DFT results

| formula | space group | case | method | result | experiment |
|---|---|---|---|---|---|
| Li2CuSb | F-43m | -1% uniaxial strain along [111] | DFT-PBEsol | calculated band-gap energy 0.42 eV | - |
| K2HgO2 | I4/mmm | - | PET-OMAD-S (machine-learned potential) | mean atomic volume 21.0 Å^3/atom | volume = 21.42 Å³/atom (diffraction) |